Calculated properties

r²SCAN+rVV10 run on SmLa3Cs4Se8 (space group R-3m, rhombohedral) finished: volume = 35.1 Å^3/atom
EAM (force field) run on Pt8AgAu (space group P2/m) finished: volume = 15.3 Å^3/atom
PET-OMat-S (machine-learned potential) run on CuBa2O3 (space group Immm, orthorhombic), +1.2% biaxial strain in the (001) plane finished: volume = 17.9 Å^3/atom
r²SCAN+rVV10 run on Pb0.933Hg0.067Te (space group Fm-3m, cubic), configurationally random alloy finished: volume = 33.8 Å^3/atom
DFT-r2SCAN run on Cu2Pd2Cr (space group C2/m, monoclinic) finished: volume = 13.6 Å^3/atom
PET-MAD-S 1.6 (machine-learned potential) run on ScY2CdC (space group P4/mmm, tetragonal) finished: volume = 21.9 Å^3/atom
PET-OMAD-S (machine-learned potential) run on rock-salt zinc oxide (space group Fm-3m, cubic), -0.75% biaxial strain in the (110) plane finished: volume = 9.6 Å^3/atom [experimental value: unstrained ZnO (P63mc): volume 11.90 Å³/atom (293 K, diffraction)]
r²SCAN+SOC run on AlGaHf4N2 (space group P-6m2, hexagonal) finished: volume = 15.5 Å^3/atom
DFT-r2SCAN run on Ge2MoN4 (space group R3m, rhombohedral) finished: volume = 11.6 Å^3/atom
DFT-HSE06 run on SnAlCuSe4 (space group I-4, tetragonal) finished: volume = 25.4 Å^3/atom
r²SCAN+U run on Cr3NaO8 (space group P21/c, monoclinic) finished: volume = 13.1 Å^3/atom
PET-OMAD-S (machine-learned potential) run on ZnRhMg (space group Amm2, orthorhombic), +1% biaxial strain in the (100) plane finished: volume = 14.6 Å^3/atom
r²SCANh run on SnNb2O6 (space group C2/c) finished: volume = 12.9 Å^3/atom [experimental value: volume 12.87 Å³/atom (diffraction)]
SevenNet-0+D3(BJ) (machine-learned potential) run on La2SrSe2F4 (space group I4/mmm, tetragonal) finished: volume = 18.8 Å^3/atom
DFT (LDA) run on MgSr2BaSi2O8 (space group P-3m1, trigonal) finished: volume = 12.6 Å^3/atom
DFT-r2SCAN run on Ce2Ni2In (space group P4/mbm) finished: volume = 20.3 Å^3/atom
DFT-PBEsol run on L12 Ni3Au finished: volume = 12.1 Å^3/atom
PET-OMat-S (machine-learned potential) run on CoPd4In3 (space group P2/m), +0.8% biaxial strain in the (001) plane finished: volume = 16.9 Å^3/atom
r²SCAN+rVV10 run on antiperovskite PbNd3N finished: volume = 25.0 Å^3/atom
BEEF-vdW run on molybdenum disulfide (MoS2) (space group P63mc, hexagonal) finished: volume = 19.2 Å^3/atom [experimental value: MoS2 (R3m): volume 17.73 Å³/atom (diffraction)]
DFT-r2SCAN run on CrZrMg2 (space group P4/nmm, tetragonal), no spin finished: volume = 19.3 Å^3/atom
r²SCAN+U run on cobalt(II) oxide (CoO) (space group P42/mmc, tetragonal) finished: volume = 11.7 Å^3/atom [experimental value: CoO (Fm-3m): volume 9.68 Å³/atom (diffraction)]
vdW-DF3-opt2 run on ZrHf2S4Te2 (space group P3m1, trigonal) finished: volume = 24.5 Å^3/atom
RPBE run on double perovskite barium magnesium tungstate finished: volume = 14.1 Å^3/atom [experimental value: volume 13.32 Å³/atom (diffraction)]